## 1T-CrS$_2$
HSE06 results
calculated energy band gap: 0.00 eV

## rhombohedral ordered Cd$_{0.5}$Zn$_{0.5}$Te (R3m), point defect In$_{\mathrm{Cd}}$, in the growth limit that most favours this defect
r²SCAN+rVV10 with HSE06 band edges results
remark: further charges may be stable
energy of defect formation with the Fermi level at the gap centre: 0.10 eV

## trirutile LiNiFeF$_6$ (P4$_2$nm)
r²SCAN+U results
electron effective mass m$_n$* (density of states): 17 m_e
electron effective density of states (Nc) at 300 K: 1.7e+21 cm^-3
energy separation to the next conduction band of the same spin: 0.00 eV
separation between the spin-up and spin-down conduction band minima: 2.09 eV
hole effective mass m$_h$*: 27 m_e
hole DOS mass m$_{dh}$: 15 m_e

## Sr39LaCu15HgO64 (P1)
r²SCAN+U results
ΔE$_f$: -2.31 eV atom⁻¹

## HfNiSn half-Heusler, excess electron self-trapped as a small polaron
r2SCAN results
remark: no self-trapped carrier was found
energy gain upon self-trapping: 0.00 eV

## monoclinic Sc$_2$GaCu$_3$O$_6$ (C2/m)
r2SCAN results
remark: doubtful
hole effective mass m$_h$* harmonically averaged over directions: 2.693 m_e

## rhombohedral Ba$_3$Rh(BO$_3$)$_3$ (R$\bar{3}$)
HSE06 results
calculated minimum direct band gap: 3.81 eV
calculated E$_{gap}$ with SO coupling: 3.80 eV

## hexagonal ordered W$_{0.25}$Mo$_{0.75}$SeS (P$\bar{6}$m2)
r²SCAN+rVV10 results
V/N: 19.3 Å³/atom

## cubic Hf$_2$MnRu (Fm$\bar{3}$m)
r2SCAN results
interband contribution to ε$_2$ at 0.5 eV: 45
interband contribution to ε$_2$ at 0.75 eV: 34
interband contribution to ε$_2$ at 1 eV: 27
interband contribution to ε$_2$ at 1.25 eV: 24
interband contribution to ε$_2$ at 1.5 eV: 21
interband contribution to ε$_2$ at 2 eV: 18

## amorphous O$_{0.5714}$In$_{0.1429}$Ga$_{0.1429}$Zn$_{0.1429}$, point defect V$_{\mathrm{O}}$, site average
HSE06 results
remark: this method failed its lab check; a learned potential made the glass; only 2 of 12 sites gave a value
(0/2-) CTL above the VBM: 3.54 eV
(0/2-) CTL below the CBM: -0.80 eV

## hexagonal Ta$_4$InGeN$_2$ (P$\bar{6}$m2)
optB86b-vdW results
ΔE$_f$: -0.58 eV atom⁻¹

## monoclinic AgPdS$_4$ (C2/m)
r²SCAN+rVV10 results
shortest S–S distance: 2.04 Å
Pd–S nearest-neighbor distance: 2.36 Å
Ag–S nearest-neighbor distance: 2.57 Å

## MgNpO4 (Cmmm)
r²SCAN+U results
magnitude of the spin contribution to the neptunium magnetic moment in the presence of SOC: 0.87 μB

## tetragonal Re$_4$Ge$_7$ (P$\bar{4}$c2)
HSE06 results
calculated minimum direct band gap: 1.36 eV
calculated E$_{gap}$ with SO coupling: 1.25 eV
calculated direct band gap with SOC: 1.25 eV

## tetragonal Ca$_2$MnIr$_4$Ga$_3$ (P$\bar{4}$m2)
r2SCAN results
EFG tensor eigenvalue V$_{zz}$ for Ca: -0.11 ×10²¹ V/m²
η of the EFG at Ca: 0.78
Ca NQCC (absolute value): 0.106 MHz
highest nuclear quadrupole resonance frequency of calcium: 0.021 MHz
η of the EFG at Mn: 0.00

## K4PbO4 (P-1), electrons
HSE06 + spin-orbit coupling results
highest power factor normalised by the relaxation time at 300 K: 3.0 ×10¹⁰ W/(m K² s)
highest power factor normalised by the relaxation time at 600 K: 8.2 ×10¹⁰ W/(m K² s)
highest power factor normalised by the relaxation time at 900 K: 14 ×10¹⁰ W/(m K² s)

## tetragonal RaCoCm$_2$S$_5$ (I4/mcm)
r2SCAN results
Co–S nearest-neighbor distance: 2.26 Å
closest curium–sulfur separation: 2.78 Å
Ra–S nearest-neighbor distance: 3.40 Å

## TiV2O7 (Pa-3), (100) surface, ending in O over V, from the bulk band edges
r2SCAN results
surface ionization potential (IP): 9.05 eV

## orthorhombic HfSnO$_4$ (Cmmm), temperature: 300, grain: 20
r2SCAN results
lattice thermal conductivity along the c axis at 300 K (BTE, r2SCAN): 46.49 W/m·K

## Ti2TaRh5 (Pbam)
r2SCAN results
real part ε$_1$ of the complex permittivity for 633 nm light: 10
Im(ε) at 633 nm: 29

## hexagonal DyCuGe (P6$_3$mc)
HSE06+D3 results
lattice constant a: 4.202 Å
c: 6.957 Å
expt.: a = 4.231, c = 7.179 Å (polycrystal, 300 K, powder XRD)

## monoclinic ZrAsO$_4$ (Cm)
r2SCAN results
frequency ω of the strongest infrared-active mode: 712 cm-1
intensity of the strongest infrared line: 1505 km/mol
sum of IR intensities: 6669 km/mol
maximum polar-mode LO frequency ω$_{LO}$: 990 cm-1

## Mg5TeSe4 (I-4m2)
r²SCAN+rVV10 results
density: 3.43 g/cc
energy relative to the most stable decomposition products: 30 meV atom⁻¹
cohesive energy: 3.59 eV atom⁻¹

## monoclinic FeNi$_6$Pd$_2$ (C2/m)
r2SCAN results
magnetization: 0.91 T
P(E$_F$): -67 %

## hexagonal ZnGeN$_2$ (P6$_3$/mmc)
PBEsol results
remark: doubtful
density of states within about 0.2 eV of the Fermi energy: 0.253 states/eV per atom

## cubic ordered Cs$_{0.25}$Li$_{0.75}$Br (Pm$\bar{3}$m)
PBEsol results
mean high-frequency relative permittivity: 3.047
static refractive index n(0) averaged over directions: 1.746
signed birefringence (n$_ε$ − n$_ω$): 0.000

## monoclinic K$_3$Ba$_2$AmO$_6$ (C2/m)
r2SCAN results
E$_{hull}$: 0.0 meV atom⁻¹
cohesive energy: 4.53 eV atom⁻¹
density: 5.29 g/cc
formation energy with SOC: -2.420 eV atom⁻¹

## orthorhombic Sr$_2$SnS$_4$ (Ama2)
HSE06 results
calculated minimum direct band gap: 3.62 eV
calculated E$_{gap}$ with SO coupling: 3.58 eV
calculated direct band gap with SOC: 3.58 eV

## monoclinic LaTaO$_4$, valence-band holes
HSE06 + spin-orbit coupling results
highest power factor normalised by the relaxation time at 300 K: 13 ×10¹⁰ W/(m K² s)
highest power factor normalised by the relaxation time at 600 K: 20 ×10¹⁰ W/(m K² s)
highest power factor normalised by the relaxation time at 900 K: 21 ×10¹⁰ W/(m K² s)

## Hf3PtC2 (C2/m), (100) surface
r2SCAN results
γ$_{surf}$: 1.71 J m⁻²

## monoclinic K$_3$LiSiO$_4$ (P2$_1$/c)
HSE06 results
calculated minimum direct band gap: 5.53 eV
calculated E$_{gap}$ with SO coupling: 5.53 eV

## NaTbSe2 (R-3m)
r²SCAN+rVV10 results
maximum phonon wavenumber: 224 cm-1
highest LO phonon frequency at Γ: 224 cm-1
mean vibrational frequency: 132 cm-1
Debye temperature from the mean lattice vibrational frequency: 253 K
maximum phonon gap: 0 cm-1
vibrational zero-point energy: 24.5 meV atom⁻¹